## Lu4Hf3O12 (R-3, hexagonal axes, Z = 3, polycrystal)
Experimental results
unit-cell volume: 720.9 Å³